monoclinic Tl<sub>2</sub>BaNp<sub>3</sub>O<sub>12</sub> [C2/m] was studied in r2SCAN+U, where its energy above hull (E<sub>hull</sub>) equals 102 meV/atom and its mass density equals 7.51 g/cm³. monoclinic Sr<sub>2</sub>SnSe<sub>4</sub> [P2<sub>1</sub>/c] was studied in r2SCAN+rVV10, where its V<sub>zz</sub>(Sn) equals 3.47 ×10²¹ V/m² and its EFG asymmetry parameter η at the Sn site equals 0.97. Within optB86b-vdW, cubic MgZrIrIn [F-43m] is found to have a m<sub>e</sub>* of 1.04 m₀. orthorhombic AgHgS [Ima2] was studied in MACE-MPA-0+D3(BJ) (machine-learned potential) (remark: without LO-TO splitting), where its top zone-centre optical mode equals 377 cm-1. Within AM05, BaSO4 [I41/amd] is found to have a m<sub>e</sub>* of 0.54 m₀. Within r²SCAN, orthorhombic Y<sub>6</sub>FeAs<sub>2</sub> [Pmc2<sub>1</sub>] is found to have a logarithmic volume derivative of the magnetic moment of 0.92 and a bulk modulus of elasticity of 63.2 GPa. Within r2SCAN + SOC, monoclinic C<sub>8</sub>H<sub>5</sub>NO<sub>5</sub> [P2<sub>1</sub>/c] is found to have a spin splitting of the valence band of 0.00 meV, a VB spin-splitting coefficient α of 0.00 eV Å, a CB spin splitting of 0.00 meV and a coefficient α of the linear-in-k spin splitting in the conduction band of 0.00 eV Å. Zr3Cu2AuAl3 [P-62m] was studied in r²SCAN, where its interband ε<sub>2</sub> at 0.5 eV equals 49, its interband ε<sub>2</sub> at 0.75 eV equals 35, its interband ε<sub>2</sub> at 1 eV equals 45, its interband ε<sub>2</sub> at 1.25 eV equals 37, its interband ε<sub>2</sub> at 1.5 eV equals 26 and its interband ε<sub>2</sub> at 2 eV equals 23. Within HSE, TaNb2Se6 [C2/m] is found to have a calculated band-gap energy of 0.00 eV. Within r²SCAN, tetragonal Ru<sub>4</sub>Pt<sub>3</sub> [I4/mmm] is found to have an elastic stiffness C11 of 608 GPa, an elastic stiffness C12 of 109 GPa, an elastic stiffness C13 of 203 GPa, an elastic stiffness C33 of 472 GPa, an elastic stiffness C44 of 148 GPa and an elastic stiffness C66 of 130 GPa. Within optB88-vdW, a sheet of TaMoReSe6 [Cm] (3 layers) is found to have an energy of cleavage of 0.42 J/m^2. Experimentally, Ta3N5 (Cmcm) has a formation enthalpy of -849.8 kJ/mol (powder, high-temperature oxide melt drop solution calorimetry). Within GGA-PBE, orthorhombic Ta<sub>3</sub>N<sub>5</sub> (tantalum(V) nitride) [Cmcm] is found to have an E<sub>f</sub> of -1.04 eV/atom. tetragonal SrY<sub>3</sub>In<sub>4</sub> [P4/mmm] was studied in r²SCAN, where its V<sub>zz</sub>(Sr) equals -0.11 ×10²¹ V/m², its EFG asymmetry parameter η at the Sr site equals 0.00, its Sr quadrupolar coupling constant C<sub>Q</sub> (absolute value) equals 0.815 MHz, its highest Sr NQR frequency equals 0.136 MHz, its V<sub>zz</sub>(In) equals -0.98 ×10²¹ V/m² and its EFG asymmetry parameter η at the In site equals 0.89. Experiment gives ZnO (P63mc) a saturation moment per atom of 0.0045 μB (298 K, defect-induced, 480 nm sputtered oxygen-tuned film; thicker films diamagnetic, SQUID magnetometry). hexagonal ZnO (zinc oxide) [P6<sub>3</sub>/m] was studied in HSE, where its magnetic moment equals 0.00 μB per atom. Within r²SCAN, tetragonal Ca<sub>2</sub>Pt<sub>4</sub>CuSi<sub>3</sub> [P-4m2] is found to have a 400–700 nm absorption cross section per volume of a sphere in water in the small-particle limit of 25 μm²/μm³ and a 700–1350 nm absorption cross section per volume of a sphere in water in the small-particle limit of 5.9 μm²/μm³. In the lab, GeS2 (Fdd2) shows a refractive index of 2.3 (orthorhombic, single crystal, greatest principal value, yellow light). GeS2 [Fdd2] was studied in r²SCAN, where its lowest zone-centre optic mode frequency (negative when imaginary) equals 35.10 cm-1, its average high-frequency dielectric constant equals 4.266 and its directionally averaged long-wavelength refractive index equals 2.065.